Calculated properties

Q: What does r²SCAN give for InSnTe (R-3m)?
A: The theoretical band gap Eg is 0.1 eV.

Q: What does PBE+D4 give for sodium indate (NaInO2) (R-3m) (ε_[0001] = -0.75%, uniaxial) (remark: doubtful)?
A: The directionally averaged hole effective mass (harmonic mean) is 1.527 m_e.

Q: What does LAK give for heazlewoodite (trinickel disulphide)?
A: The theoretical band gap Eg is 0.0 eV.
Experiment gives it a band gap of 0 eV (a metal, no gap).

Q: What does r²SCAN give for BaPbSn2 (P4/mmm)?
A: The magnetic moment per atom is 0.0 μ_B/atom.